DFT results

With r2SCAN+U+rVV10, we obtain for Cl$_{6}$IMo in No. 12 a density of 3.31 g/cm³ and an energy above competing phases of 138 meV/atom.
With r2SCAN+rVV10, we obtain for BiCsNa$_{2}$ in No. 194 a bulk modulus of 16 GPa.
With the learned potential PET-OMATPES, at its own relaxed structure and not DFT's, we obtain for K$_{3}$O$_{12}$U$_{4}$ in No. 99 a volume in a learned potential, at its own relaxed structure of 16.31 Å³ per atom, a formation energy in a learned potential, at its own relaxed structures of -3.248 eV per atom and an energy above rivals in a learned potential, at its own relaxed structures of 13 meV per atom.
With HSE06@PBE, we obtain for Be$_{2}$MgN$_{2}$ in No. 164 (at 3 GPa) a computed band gap of 5.48 eV.
With r2SCAN+U, we obtain for ClFeO in No. 25 a volume of 18.9 Å³ per atom. Measurements on ClFeO (Pmmn) find a volume of 16.47 Å³/atom (diffraction).
Calculations on AuSbTe in C2/c with DFT (r2SCAN) yield a density of 8.70 g/cm³ and a cohesive energy of 2.88 eV/atom.
With hybrid DFT (HSE06), we obtain for CuPS$_{4}$Zn in No. 82 a computed least direct gap of 3.48 eV, a density of 3.35 g/cm³ and an energy above competing phases of -18 meV/atom.
With DFT-PBE, we obtain for ZrWN in P3m1 (on the lattice of TiWN) a density of states within about 0.2 eV of the Fermi level of 0.307 states/eV per atom and a mean Fermi velocity of 6.755 10⁵ m/s.